PBEsol run on RbBaIrH6 in F-43m finished: calculated band gap = 2.9 eV
r²SCAN+U run on MnZrO3 in R3c finished: calculated band gap = 3.6 eV
HSE06 run on K2NiF4-type Rb2MgF4 finished: calculated band gap = 8.6 eV
r2SCAN run on Mn2Cu2AsP in C222 finished: calculated band gap = 0.5 eV
PBEsol run on MgZnO2 in P-6m2, +1% biaxial strain in the (0001) plane finished: calculated band gap = 1.1 eV [experimental value: MgZnO2 (alloy, P63mc): band gap = 4.5 eV (film)]
r²SCAN+rVV10 run on TeO2 in Pnma finished: calculated band gap = 3.4 eV [experimental value: TeO2 (amorphous): optical gap = 3.79 eV (UV optical absorption)]
r2SCAN run on Cu3AgBr4 in Pm-3m finished: calculated band gap = 0.5 eV
r2SCAN run on K3Ti4F18 in R3 finished: calculated band gap = 0.0 eV
PBEsol run on NaCl-type NaBr finished: calculated band gap = 4.1 eV [experimental value: band gap = 7.5 eV (NaCl structure, approximate value)]
HSE06+D3 run on BOF in Cmc21 finished: calculated band gap = 8.9 eV
HSE06 run on Sn3SiC4 in Amm2, Ima2 order finished: calculated band gap = 1.6 eV
r²SCAN+rVV10 run on K6Au2SiO4 in F-43m finished: calculated band gap = 1.6 eV